Laboratory data

Measurements on BaTm2ZnO5 (Pnma, 36 atoms per cell, diffraction) yield a cell volume of 488.4 Å³.

Measurements on ThBi2 (C38 (Cu2Sb type), P4/nmm, 6 atoms per cell) yield a cell volume of 188.1 Å³.

Measurements on BaMgF4 (Cmc21, 24 atoms per cell, 150 K, diffraction) yield a cell volume of 347.2 Å³.

Measurements on Ag3SeNO3 (R3c, hexagonal axes, 48 atoms per cell, crystal structure determination) yield a cell volume of 705.2 Å³.

Measurements on CuH5C2IN (P6222, Z = 12, 113 K, diffraction) yield a cell volume of 1967 Å³.

Measurements on Tb3Os4Ge13 (Pr3Rh4Sn13 type, Pm-3n, 40 atoms per cell) yield a cell volume of 729.5 Å³.

By experiment, one obtains for Na2WO4 (Fd-3m, Z = 8, 298 K, time-of-flight neutron powder diffraction) a cell volume of 761 Å³.

By experiment, one obtains for NiP3 (skutterudite, Im-3, Z = 8) a cell volume of 478 Å³.

By experiment, one obtains for Ti6Ge5 (Ibam, 44 atoms per cell, diffraction) a cell volume of 704.1 Å³.

Measurements on Tm2O3 (Ia-3, 80 atoms per cell, diffraction) yield a cell volume of 1155 Å³.

Measurements on KCuF3 (I4/mcm, Z = 4, diffraction) yield a cell volume of 269.7 Å³.

By experiment, one obtains for RbNdTe4 (P4/nbm, Z = 2, diffraction) a cell volume of 433.2 Å³.

By experiment, one obtains for ZrSiO4 (zircon, I41/amd, Z = 4, 298 K, X-ray diffraction) a cell volume of 260.8 Å³.

By experiment, one obtains for LaAgSb2 (tetragonal high-temperature phase, P4/nmm, Z = 2) a cell volume of 208.9 Å³.

Measurements on TiN (Fm-3m, 8 atoms per cell, powder X-ray diffraction) yield a cell volume of 75.96 Å³.

By experiment, one obtains for TmNi2B2C (I4/mmm, Z = 2, 298 K) a cell volume of 129.6 Å³.

Measurements on Ag (fcc, Fm-3m, 4 atoms per cell, powder) yield a cell volume of 68.24 Å³.

Measurements on CdSb2O6 (P-31m, Z = 1, powder XRD) yield a cell volume of 114.1 Å³.

Measurements on BH12C4N (P-1, 36 atoms per cell, 173 K, diffraction) yield a cell volume of 279.1 Å³.

By experiment, one obtains for C6H6NO8Yb (P-1, Z = 2, 298 K, diffraction) a cell volume of 437.8 Å³.

By experiment, one obtains for Ti (β, A2 (bcc), Im-3m, 2 atoms per cell, phase stable above about 882 C) a cell volume of 36.3 Å³.

By experiment, one obtains for MgGaAu2 (P63/mmc, 8 atoms per cell, 297 K, diffraction) a cell volume of 143.3 Å³.

Measurements on IrSb (P63/mmc, Z = 2) yield a cell volume of 75.66 Å³.

Measurements on Sc3Co2Ge3 (Cmcm, Z = 4, diffraction) yield a cell volume of 536.3 Å³.

By experiment, one obtains for Zn2TeMoO7 (P21, Z = 2, 293 K, diffraction) a cell volume of 311.1 Å³.

By experiment, one obtains for LaErS3 (Pnma, 60 atoms per cell, 193 K, diffraction) a cell volume of 1403 Å³.

By experiment, one obtains for Cs2KVF6 (elpasolite, Fm-3m, 40 atoms per cell, powder diffraction) a cell volume of 740.5 Å³.

By experiment, one obtains for P (Cmce, 8 atoms per cell, diffraction) a cell volume of 153.1 Å³.

By experiment, one obtains for C19H20O4 (P1, 43 atoms per cell, 296 K, diffraction) a cell volume of 399.3 Å³.

Measurements on PdBiTe (michenerite, P213, Z = 4) yield a cell volume of 293.5 Å³.

By experiment, one obtains for Mo (bcc, Im-3m, 2 atoms per cell) a cell volume of 31.19 Å³.

By experiment, one obtains for LuPO4 (zircon, I41/amd, 24 atoms per cell, 298 K, powder XRD Rietveld) a cell volume of 274.6 Å³.